Simulation summary

[r2SCAN+rVV10] FrCl3 (Pnma): electron effective mass along [001] = 16 m_0, effective electron mass in the a direction = 17 m_0, me* along b = 29 m_0
[hybrid DFT (HSE06)] strontium hafnium oxide (R-3): calculated max. energy gap near EF = 6.277 eV, calculated HOMO-LUMO energy gap ΔEHL = 6.277 eV [experiment: SrHfO3 (cubic perovskite, Pm-3m): band gap = 6.1 eV]
[DFT (r2SCAN)] MoScLaO6 (P312): C11 = 251 GPa, C12 = 132 GPa, C13 = 91.9 GPa, C33 = 154 GPa, C44 = 49.5 GPa, C15 = -19.1 GPa
[r2SCAN+rVV10] BiLaCaO (P4/nmm): ratio of absorption cross-section to particle volume for a small sphere suspended in water at wavelengths of 400 to 700 nm = 5.6 μm²/μm³, ratio of absorption cross-section to particle volume for a small sphere suspended in water at wavelengths of 700 to 1350 nm = 2.0 μm²/μm³
[r2SCAN+rVV10 shifted to the HSE06 gap] C6H6BClO2 (P21/c): n at 589 nm along the indicatrix axis 31° from the crystallographic c axis = 1.56, refractive index along the b axis at 589 nm = 1.82, 589 nm refractive index along an indicatrix axis inclined at 40° to a = 1.92
[r2SCAN+rVV10] Rh5PtTe12 (C2/m): nearest-neighbour Rh–Te distance = 2.64 angstrom, nearest-neighbour Pt–Te distance = 2.68 angstrom
[r2SCAN with HSE06 band edges] zinc blende aluminium nitride, antisite Al on the N sublattice (remark: further charges may be stable): charge-state transition level (4+/3+) under the CBM = 2.35 eV, charge-state transition level (3+/2+) referenced to the VBM = 2.68 eV, charge-state transition level (3+/2+) under the CBM = 1.88 eV, charge-state transition level (2+/+) referenced to the VBM = 3.48 eV, charge-state transition level (2+/+) under the CBM = 1.08 eV, charge-state transition level (+/0) referenced to the VBM = 3.87 eV
[r2SCAN+rVV10] CoTaTe2 (P3m1), at 300 K: lattice thermal conductivity (κl) along [100] = 20 W/(m·K), lattice thermal conductivity along [010] = 20 W/(m·K), κL along c = 2.5 W/(m·K)
[hybrid DFT (HSE06)] Zn2YbP2 (P-3m1): V/N = 19.2 A^3/atom [experiment: volume = 19.02 Å³/atom (diffraction)]
[PET-OMAD-S (machine-learned potential)] RhZnTi4 (P4/nmm), +1.5% uniaxial strain along [110]: V/N = 15.4 A^3/atom
[PBEsol with the coupling to phonons] ZrHf4N5 (R3m): Sommerfeld coefficient = 14.07 mJ/(mol K²)
[r2SCAN+rVV10] Hg4NaSbTe3 (R3): magnetic moment per atom = 0.00 μB per atom